DFT results

crystal  symmetry  case  method  computed E$_g$ (direct) [eV]  observed
NaCl-type calcium selenide  -  -  rSCAN  3.424  smallest direct gap 4.9 eV (NaCl structure, 2 K, at X)
wurtzite BP  P63mc  -  GW (G0W0 from PBE)  3.591  BP (F-43m): smallest direct gap 4.25 eV (film, photo- and electroreflectance)
monoclinic AlGaO$_3$  Cm  -  PW91  3.135  AlGaO3 (alloy, R-3c): band gap 6.45 eV (film, XPS energy-loss onset)
O3-NaScO2  R-3m  -1% biaxial strain in the (0001) plane  PBE  4.746  -